Computed values

DFT-r2SCAN gives FeCo (Amm2) (remark: doubtful: it relaxed to a cell whose proportions differ from the given one's by over 8%) a volume per atom of 11.5 Å³/atom. Measurements on FeCo (Pm-3m) find a volume of 11.66 Å³/atom (diffraction). r²SCAN+rVV10 gives La₄SnSb₂ (#122) a volume per atom of 32.7 Å³/atom.